Calculated properties

[DFT (r2SCAN)] zinc orthovanadate (C2/c): E_above_hull = 3 meV/atom, cohesive energy E_c = 4.95 eV atom⁻¹, volumetric mass density = 4.45 g/cm3 [experiment: Zn3V2O8 (Cmce): density = 5000 kg/m³]
[r²SCAN+rVV10] CaGe3S4 (Pm): E_above_hull = 72 meV/atom, cohesive energy E_c = 4.12 eV atom⁻¹, volumetric mass density = 3.88 g/cm3
[r²SCAN+rVV10] barium nickel neptunium sulfide Ba2NiNpS5 (Cmc21): E_above_hull = 27 meV/atom, cohesive energy E_c = 5.13 eV atom⁻¹, volumetric mass density = 5.28 g/cm3, formation energy E_f calculated with spin–orbit coupling (SOC) = -1.828 eV atom⁻¹
[r²SCAN+rVV10] Sn3O2F2 (Pnma): E_above_hull = 84 meV/atom, cohesive energy E_c = 4.35 eV atom⁻¹, volumetric mass density = 5.07 g/cm3, formation energy E_f calculated with spin–orbit coupling (SOC) = -1.790 eV atom⁻¹
[r²SCAN+U] nickel niobate (P1): E_above_hull = 62 meV/atom, volumetric mass density = 5.53 g/cm3
[r²SCAN+U] FePaAsO5 (C2/c): E_above_hull = 231 meV/atom, volumetric mass density = 5.72 g/cm3, formation energy E_f calculated with spin–orbit coupling (SOC) = -2.331 eV atom⁻¹
[DFT (r2SCAN)] Ba4B2ON4 (Cmce): E_above_hull = 0.0 meV/atom, cohesive energy E_c = 5.37 eV atom⁻¹, volumetric mass density = 5.06 g/cm3 [experiment: Ba4B2ON4 (orthorhombic): density = 5.081 g/cm³ (calculated from X-ray cell)]
[DFT (r2SCAN)] EuGaTeO6 (P-31c): E_above_hull = 0.0 meV/atom, cohesive energy E_c = 4.74 eV atom⁻¹, volumetric mass density = 6.48 g/cm3, formation energy E_f calculated with spin–orbit coupling (SOC) = -2.040 eV atom⁻¹
[DFT (r2SCAN)] cesium rhodium fluoride CsRhF5 (Imma): E_above_hull = 32 meV/atom, cohesive energy E_c = 3.69 eV atom⁻¹, volumetric mass density = 4.10 g/cm3
[r²SCAN+rVV10] Cs2TlAsBr6 (Fm-3m): E_above_hull = 34 meV/atom, cohesive energy E_c = 2.82 eV atom⁻¹, volumetric mass density = 4.64 g/cm3, formation energy E_f calculated with spin–orbit coupling (SOC) = -1.215 eV atom⁻¹
[r²SCAN+U+rVV10] Mn2BrF3 (P-3m1): E_above_hull = 92 meV/atom, volumetric mass density = 3.82 g/cm3
[DFT (r2SCAN)] MgNb2Co3Bi3 (Cc): E_above_hull = 68 meV/atom, cohesive energy E_c = 4.00 eV atom⁻¹, volumetric mass density = 10.03 g/cm3, formation energy E_f calculated with spin–orbit coupling (SOC) = -0.001 eV atom⁻¹
[r²SCAN+rVV10] Ca2ThNpAs4 (P2/m): E_above_hull = 11 meV/atom, cohesive energy E_c = 4.95 eV atom⁻¹, volumetric mass density = 6.64 g/cm3, formation energy E_f calculated with spin–orbit coupling (SOC) = -1.459 eV atom⁻¹
[r²SCAN+rVV10] C3H9IN6O (P-1): E_above_hull = 26 meV/atom, cohesive energy E_c = 4.25 eV atom⁻¹, volumetric mass density = 2.17 g/cm3, formation energy E_f calculated with spin–orbit coupling (SOC) = -0.386 eV atom⁻¹
[r²SCAN+rVV10] K4Ba2GeSb4 (Cc): E_above_hull = 10 meV/atom, cohesive energy E_c = 2.89 eV atom⁻¹, volumetric mass density = 3.80 g/cm3, formation energy E_f calculated with spin–orbit coupling (SOC) = -0.770 eV atom⁻¹
[DFT (r2SCAN)] PdAuF6 (P-1): E_above_hull = 53 meV/atom, cohesive energy E_c = 2.86 eV atom⁻¹, volumetric mass density = 6.34 g/cm3, formation energy E_f calculated with spin–orbit coupling (SOC) = -1.272 eV atom⁻¹
[r²SCAN+rVV10] hexagonal Na3Sb (P63/mmc): E_above_hull = 0.0 meV/atom, cohesive energy E_c = 2.11 eV atom⁻¹, volumetric mass density = 2.75 g/cm3, formation energy E_f calculated with spin–orbit coupling (SOC) = -0.561 eV atom⁻¹ [experiment: density = 2.67 g/cm³ (hexagonal, calculated from crystal structure), formation enthalpy = -197.5 kJ/mol (298 K)]
[DFT (r2SCAN)] Ag8SeCl6 (R-3): E_above_hull = 35 meV/atom, cohesive energy E_c = 2.73 eV atom⁻¹, volumetric mass density = 5.87 g/cm3
[DFT (r2SCAN)] barium platinum titanium oxide Ba4PtTi2O10 (Cmce): E_above_hull = 0.0 meV/atom, cohesive energy E_c = 5.93 eV atom⁻¹, volumetric mass density = 6.52 g/cm3, formation energy E_f calculated with spin–orbit coupling (SOC) = -2.900 eV atom⁻¹
[r²SCAN+rVV10] C6H12CuN4OS2 (Cc): E_above_hull = 201 meV/atom, cohesive energy E_c = 4.26 eV atom⁻¹, volumetric mass density = 1.70 g/cm3
[DFT (r2SCAN)] sodium osmium hydride Na3OsH7 (P42/mnm): E_above_hull = 0.0 meV/atom, cohesive energy E_c = 2.87 eV atom⁻¹, volumetric mass density = 3.73 g/cm3, formation energy E_f calculated with spin–orbit coupling (SOC) = -0.347 eV atom⁻¹
[DFT (r2SCAN)] indium niobium fluoride InNbF6 (Fm-3m): E_above_hull = 32 meV/atom, cohesive energy E_c = 4.76 eV atom⁻¹, volumetric mass density = 2.61 g/cm3
[r²SCAN+U] Ca3FeScSi3O12 (Ia-3): E_above_hull = 2 meV/atom, volumetric mass density = 3.68 g/cm3
[r²SCAN+U] RbFe(SO4)2 (P-3): E_above_hull = 0.0 meV/atom, volumetric mass density = 3.24 g/cm3
[r²SCAN+rVV10] cesium calcium magnesium arsenide Cs2CaMgAs2 (P-4m2): E_above_hull = 15 meV/atom, cohesive energy E_c = 2.91 eV atom⁻¹, volumetric mass density = 4.01 g/cm3
[r²SCAN+rVV10] BiSbOS2 (P4/nmm): E_above_hull = 29 meV/atom, cohesive energy E_c = 3.60 eV atom⁻¹, volumetric mass density = 6.57 g/cm3, formation energy E_f calculated with spin–orbit coupling (SOC) = -0.640 eV atom⁻¹
[r²SCAN+rVV10] thallium thulium selenide TlTmSe2 (R-3m) (remark: 4f levels left out): E_above_hull = 0.0 meV/atom, volumetric mass density = 7.97 g/cm3, formation energy E_f calculated with spin–orbit coupling (SOC) = -1.564 eV atom⁻¹
[r²SCAN+rVV10] RbAgSbCl6 (P312): E_above_hull = 91 meV/atom, cohesive energy E_c = 2.81 eV atom⁻¹, volumetric mass density = 3.10 g/cm3, formation energy E_f calculated with spin–orbit coupling (SOC) = -1.173 eV atom⁻¹
[r²SCAN+rVV10] lead sulphide (I4/mmm): E_above_hull = 78 meV/atom, cohesive energy E_c = 3.68 eV atom⁻¹, volumetric mass density = 6.98 g/cm3, formation energy E_f calculated with spin–orbit coupling (SOC) = -0.487 eV atom⁻¹ [experiment: PbS (Fm-3m): cohesive energy = 570 kJ/mol (heats of formation), density = 7.61 g/cm³ (298 K), formation enthalpy = -100 kJ/mol (298 K)]
[r²SCAN+rVV10] strontium actinium sulfide SrAc2S4 (I-42d): E_above_hull = 0.0 meV/atom, cohesive energy E_c = 5.69 eV atom⁻¹, volumetric mass density = 6.12 g/cm3, formation energy E_f calculated with spin–orbit coupling (SOC) = -2.558 eV atom⁻¹
[DFT (r2SCAN)] cadmium zinc tin fluoride Cd2ZnSnF8 (Cmmm): E_above_hull = 74 meV/atom, cohesive energy E_c = 3.58 eV atom⁻¹, volumetric mass density = 5.18 g/cm3, formation energy E_f calculated with spin–orbit coupling (SOC) = -2.417 eV atom⁻¹
[r²SCAN+rVV10] CaAs4 (P41212): E_above_hull = 47 meV/atom, cohesive energy E_c = 3.40 eV atom⁻¹, volumetric mass density = 4.21 g/cm3